Calculations on Hf4GaP (I422, tetragonal) with r²SCAN yield an energy above hull of 0.0 meV/atom, a cohesive energy of 6.10 eV/atom, a states at Fermi level of 0.39 per eV per atom, an unenhanced Sommerfeld coefficient of 5.52 mJ/(mol K²), a density of 12.16 g/cm³ and a formation energy with spin-orbit coupling of -0.821 eV/atom.

Calculations on LaYSi (I4/mmm, tetragonal) with r²SCAN yield an energy above hull of 35 meV/atom, a cohesive energy of 4.86 eV/atom, a states at Fermi level of 0.64 per eV per atom, an unenhanced Sommerfeld coefficient of 4.53 mJ/(mol K²) and a density of 5.00 g/cm³.

With r²SCAN+U, we obtain for MnInCr2O6 (P1, triclinic) an isochoric heat capacity (50 K) of 16 J/(mol K), an isochoric heat capacity (100 K) of 59 J/(mol K), an isochoric heat capacity (200 K) of 141 J/(mol K), an isochoric heat capacity (298 K) of 186 J/(mol K), an isochoric heat capacity (600 K) of 230 J/(mol K) and an isochoric heat capacity (1000 K) of 242 J/(mol K).

Calculations on BiCoGaO6 (P321, trigonal) with PET-OMat, harmonic, on a structure that the potential relaxed and DFT didn't yield a ratio of the lowest phonon gap's upper edge to its lower (1 if there is no gap) by a learned potential of 1.15, a zero-point energy by a learned potential of 65.4 meV per atom and a vibrational entropy at 298 K by a learned potential of 171.9 J/(mol K).

Calculations on ZnZr6N4 (Cmcm) with r²SCAN, harmonic yield a vibrational entropy at 298 K by r2SCAN of 249 J/(mol K), a highest phonon at Γ without the LO shift by r2SCAN of 518 cm⁻¹, a most imaginary phonon (negative, or 0 if there is none) by r2SCAN of 0 cm⁻¹, a lowest optical phonon at Γ (negative if imaginary) by r2SCAN of 61 cm⁻¹, a mean phonon frequency by r2SCAN of 286 cm⁻¹ and a zero-point energy by r2SCAN of 53.2 meV per atom.

With r²SCAN, we obtain for Nb2Co3Rh3 (Pmmm, orthorhombic) an energy above hull of 28 meV/atom, a cohesive energy of 5.71 eV/atom, a states at Fermi level of 0.54 per eV per atom, an unenhanced Sommerfeld coefficient of 10.24 mJ/(mol K²) and a density of 10.35 g/cm³.

Calculations on FeNi2Ir3 (C2/m, monoclinic) with r²SCAN yield an energy above hull of 39 meV/atom, a cohesive energy of 5.94 eV/atom, a states at Fermi level of 0.93 per eV per atom, an unenhanced Sommerfeld coefficient of 13.08 mJ/(mol K²), a density of 16.11 g/cm³ and a formation energy with spin-orbit coupling of -0.063 eV/atom.

With r²SCAN, we obtain for Sc9InAl2 (P4/mmm) an energy above hull of 30 meV/atom, a cohesive energy of 4.11 eV/atom, a states at Fermi level of 0.69 per eV per atom, an unenhanced Sommerfeld coefficient of 19.6 mJ/(mol K²) and a density of 3.55 g/cm³.

With r²SCAN, we obtain for Sr2CaSbO6 (P21/c, monoclinic) an energy above hull of 45 meV/atom, a cohesive energy of 5.05 eV/atom, a states at Fermi level of 0.44 per eV per atom, an unenhanced Sommerfeld coefficient of 10.3 mJ/(mol K²), a density of 5.02 g/cm³ and a formation energy with spin-orbit coupling of -2.524 eV/atom.

Calculations on Y2In3SnTe6 (C2/m, monoclinic) with r²SCAN+rVV10 yield an energy above hull of 66 meV/atom, a cohesive energy of 3.78 eV/atom, a states at Fermi level of 0.30 per eV per atom, an unenhanced Sommerfeld coefficient of 8.4 mJ/(mol K²), a density of 6.04 g/cm³ and a formation energy with spin-orbit coupling of -0.846 eV/atom.

With r²SCAN, we obtain for YSn3S6 (P21/m, monoclinic) an energy above hull of 90 meV/atom, a cohesive energy of 4.04 eV/atom, a states at Fermi level of 0.28 per eV per atom, an unenhanced Sommerfeld coefficient of 6.7 mJ/(mol K²), a density of 4.35 g/cm³ and a formation energy with spin-orbit coupling of -0.875 eV/atom.

Calculations on ZnGa2Se4 (P-42m) with r²SCAN yield an isochoric heat capacity (50 K) of 56.7 J/(mol K), an isochoric heat capacity (100 K) of 113.4 J/(mol K), an isochoric heat capacity (200 K) of 154.0 J/(mol K), an isochoric heat capacity (298 K) of 164.5 J/(mol K), an isochoric heat capacity (600 K) of 172.2 J/(mol K) and an isochoric heat capacity (1000 K) of 173.6 J/(mol K). When ZnGa2Se4 (phase not stated) is measured, the heat capacity is 166.6 J/(mol K) (300 K, smoothed values).

Calculations on ScV2O6 (Cm, monoclinic) with r²SCAN+U yield a vibrational entropy (50 K) of 10.8 J/(mol K), a vibrational entropy (100 K) of 37.8 J/(mol K), a vibrational entropy (200 K) of 103.5 J/(mol K), a vibrational entropy (298 K) of 162.0 J/(mol K), a vibrational entropy (600 K) of 292.5 J/(mol K) and a vibrational entropy (1000 K) of 400.5 J/(mol K).

Calculations on Sc2MgRh3 (P4/mmm, tetragonal) with r²SCAN yield an energy above hull of 13 meV/atom, a cohesive energy of 5.27 eV/atom, a states at Fermi level of 0.31 per eV per atom, an unenhanced Sommerfeld coefficient of 4.32 mJ/(mol K²) and a density of 7.35 g/cm³.

With r²SCAN+U, we obtain for TlCuOsO5 (C2/c, monoclinic) an energy above hull of 73 meV/atom, a states at Fermi level of 0.11 per eV per atom, an unenhanced Sommerfeld coefficient of 2.08 mJ/(mol K²), a density of 8.16 g/cm³ and a formation energy with spin-orbit coupling of -0.975 eV/atom.

Calculations on CaY4Rh5 (P4/mmm, tetragonal) with r²SCAN yield an energy above hull of 3 meV/atom, a cohesive energy of 5.36 eV/atom, a states at Fermi level of 0.38 per eV per atom, an unenhanced Sommerfeld coefficient of 8.9 mJ/(mol K²) and a density of 7.59 g/cm³.

With PBEsol+DMFT, we obtain for Fe3Mo3Ge2 (R32, rhombohedral) an electronic heat capacity coefficient γ of 42.504 mJ/(mol K²).

Calculations on MoSn2Se3Te3 (P3m1) with PBEsol+DMFT yield an electronic heat capacity coefficient γ of 7.848 mJ/(mol K²).

Calculations on alpha-Sr3(PO4)2 (R-3m) with first-order quasi-harmonic phonons in HSE06 (with r²SCAN's k-mesh correction) yield a mean linear thermal expansion at 300 K by HSE06 of 17.5 10⁻⁶/K, a mean linear thermal expansion from 300 to 1000 K by HSE06 of 18.6 10⁻⁶/K, a mean Grüneisen parameter at 300 K by HSE06 of 1.98, a thermal pressure coefficient at 300 K by HSE06 of 4.45 MPa/K, a Reuss bulk modulus at 300 K by HSE06 of 79.8 GPa and a heat capacity at constant pressure at 300 K by HSE06 of 235 J/(mol K). In experiments on Sr3(PO4)2 (R-3m), the bulk modulus is 89.5 GPa (powder, room-temperature synchrotron XRD in multianvil press to 20 GPa).

With PBEsol+DMFT, we obtain for BaRh2Sn2 (I4/mmm, tetragonal) an electronic heat capacity coefficient γ of 4.750 mJ/(mol K²).

With r²SCAN, we obtain for Sc5Ru (C2/m, monoclinic) an energy above hull of 33 meV/atom, a cohesive energy of 4.63 eV/atom, a states at Fermi level of 0.77 per eV per atom, an unenhanced Sommerfeld coefficient of 10.92 mJ/(mol K²) and a density of 4.06 g/cm³.

With r²SCAN, we obtain for PrNi2As2 (P4/nmm, tetragonal) an energy above hull of 0.0 meV/atom, a states at Fermi level of 0.35 per eV per atom, an unenhanced Sommerfeld coefficient of 4.10 mJ/(mol K²) and a density of 8.11 g/cm³.

Calculations on Ca2LaCBi (P4/mmm, tetragonal) with r²SCAN+rVV10 yield an energy above hull of 30 meV/atom, a cohesive energy of 4.43 eV/atom, a states at Fermi level of 0.32 per eV per atom, an unenhanced Sommerfeld coefficient of 3.75 mJ/(mol K²), a density of 5.61 g/cm³ and a formation energy with spin-orbit coupling of -0.632 eV/atom.

Calculations on A15 Nb3Au with GGA-PBEsol yield a lowest optical phonon at the zone centre (negative if imaginary) of 82.01 cm⁻¹, a mean linear thermal expansion coefficient at 300 K of 7.498 10⁻⁶/K, a mean Grüneisen parameter at 300 K of 1.905, a heat capacity at constant pressure at 300 K of 100.52 J/(mol K) and an entropy at 298.15 K of 149.64 J/(mol K).